First-principles data

CaAgAsO₄ (Cmcm) was studied in r2SCAN shifted to the HSE06 gap, where its refractive index n along [100] at λ = 589 nm equals 1.82, its b-axis refractive index at 589 nm equals 1.87 and its refractive index n_c at 589 nm equals 1.86. Within r2SCAN+rVV10 with HSE06 band edges, a Sb vacancy in Ca₆Sb₂AsP (P2₁/c) (in the growth that favours it most) is found to have a defect formation energy at the valence band maximum (q = +3) of -0.15 eV, a defect formation energy at the valence band maximum (q = +2) of 0.21 eV, a defect formation energy at the valence band maximum (q = +1) of 1.05 eV, a defect formation energy at the valence band maximum (q = 0) of 2.49 eV and a defect formation energy at the valence band maximum (q = -1) of 4.67 eV. KFeCl₄ (Pnna) was studied in r2SCAN+U+rVV10, where its site-averaged Fe spin moment (incl. induced contributions) equals 5 Bohr magnetons. Within PBEsol, ordered Sn₂.₅Si₀.₅C (R3m) is found to have a frequency of the lowest Γ-point optical mode (negative values denote imaginary frequencies) of 17.17 1/cm. Within r2SCAN with HSE06 band edges, Si vacancy in 4H-SiC (P63mc) (site 2a at 0 0 0, in the growth that favours it most) is found to have a defect formation energy at the valence band maximum (q = +2) of 3.28 eV, a defect formation energy at the valence band maximum (q = +1) of 4.70 eV, a defect formation energy at the valence band maximum (q = -1) of 8.36 eV, a defect formation energy at the valence band maximum (q = -2) of 10.88 eV, a defect formation energy at the valence band maximum (q = -3) of 13.78 eV and a defect formation energy at the valence band maximum (q = -4) of 17.02 eV. A random alloy of Nb0.25Al0.75B2 (P6/mmm) was studied in r2SCAN, where its mixing energy per atom (ΔE_mix) equals 17.6 meV atom⁻¹, its interaction parameter of mixing Ω_mix equals 0.282 eV per shared site, its density ρ equals 4.16 g/cc and its excess volume over the linear Vegard interpolation between end members equals 0.3 %. Within r2SCAN+rVV10, Fd-3m C(110) on F-43m NbFeSb(110) is found to have a closest atomic contact across the interface of 2.10 angstrom. Rb₂CdNiF₆ (Fm3̄m) was studied in HSE06, where its maximum absolute site-projected moment within Ni spheres equals 1.76 Bohr magnetons. Within r2SCAN, a K₁₂Zn₅GeS₁₂(010) slab (P1) is found to have a surface energy per unit area of 0.2 J m-2. Within r2SCAN+rVV10, K₅PaTe₅ (C2/m) is found to have an E_hull of 56 meV atom⁻¹, a cohesive energy (E_coh) of 3.35 eV atom⁻¹, a density ρ of 3.81 g/cc and a formation energy E_f calculated with spin–orbit coupling (SOC) of -1.177 eV atom⁻¹. As measured, Sr2CrSbO6 (P-1) has an ordered moment of 2.368 μB (for Cr, 2 K, neutron powder diffraction). Within optPBE-vdW, Sr₂CrSbO₆ (C2/m) is found to have a largest atomic spin magnetic moment of 2.733 Bohr magnetons. Ag₂CdGeS₄ (Pna2₁) was studied in r2SCAN, where its bandgap temperature coefficient dE_g/dT at 300 K equals -0.28 meV/K, its zero-point renormalisation (ZPR) of E_g equals -99 meV, its ΔE_g at 300 K relative to the static-lattice gap equals -141 meV, its band gap shift ΔE_g at 300 K relative to 0 K equals -42 meV and its mean ε_∞ equals 6.30.